| Crystal | Space group | Functional | Cell volume per atom [A^3/atom] | observed |
|---|---|---|---|---|
| FeBr2 | Ibam | r²SCAN+U+rVV10 | 29.2 | FeBr2 (P-3m1): volume = 25.63 Å³/atom (293 K, diffraction) |